- SrMg5Ag2 in Immm: r²SCAN 4d-projected local density of states at the Fermi level per eV per strontium atom 0.98, 4d-projected local density of states at the Fermi level per eV per silver atom 0.029
- Nb7Au in P4/mmm, no. 123, neutral gold on the niobium site (Au_Nb) (site 2 of 3), 32-atom supercell: r²SCAN average outward displacement of the defect's nearest neighbors 0.012 angstrom, max. displacement of host atoms 0.097 angstrom
- MgIn2GeN4 in I-42m, no. 121, -1.5% (100) biaxial strain: r²SCAN lowest q = 0 optical phonon frequency ν_opt (minus sign if imaginary) 143.6 cm-1
- Ag3P11 in Cm, no. 8, selenium replacing phosphorus (Se_P), 2a (0.81, 0, 0.04): r2SCAN with HSE06 band edges transition level ε(1+/0) measured from the VBM 0.91 eV, transition level ε(1+/0) measured down from the CBM 0.53 eV, transition level ε(0/1-) measured from the VBM 1.04 eV, transition level ε(0/1-) measured down from the CBM 0.41 eV
- KScSnBr6 in P-31c, no. 163: r2SCAN+rVV10 effective mass of conduction electrons within the a–b plane 21 m_e
- Y3NiIn3Ga2 in P-62m, no. 189: r²SCAN unsigned quadrupole coupling constant (QCC) of Ga 33.2 MHz, highest nuclear quadrupole resonance frequency of gallium 16.6 MHz
- CsAlF4 in P-62m, no. 189: r²SCAN atomic volume 16 Å³ per atom; vs observed: volume = 16.12 Å³/atom (diffraction)
- ScZn3InO6 in R3m, no. 160, neutral vacant zinc site (Vac_Zn) (site 3 of 3), vs. pure elements, 33 atoms/cell: HSE (remark: doubtful: it includes the strain energy of another functional's geometry) formation energy E_f 6.8 eV
- Cmcm strontium pyrotantalate (010)/P4mm barium titanate (100) heterojunction, lattice match 3: r2SCAN+rVV10 with HSE06 band edges VBO (Sr2Ta2O7 − BaTiO3) -0.823 eV, CBO (Sr2Ta2O7 − BaTiO3) 0.249 eV
- NaCaLaF6 in P3, no. 143, (0001) biaxial strain, ε_∥ = -3%, ε_⊥ = 0: GGA-PBEsol E_strain 13.36 meV per atom, ⟨σ_∥⟩ (tension positive) -5.806 GPa
- Pb2Sn2HgSe5 in Cm, no. 8: LDA hole eff. mass (directional harmonic avg.) 0.193 m_e
- HgBeS2 in I-42d, no. 122, mercury on the sulfur site (Hg_S): r2SCAN with HSE06 band edges transition level ε(0/1-) measured from the VBM 2.40 eV, transition level ε(0/1-) measured down from the CBM 0.10 eV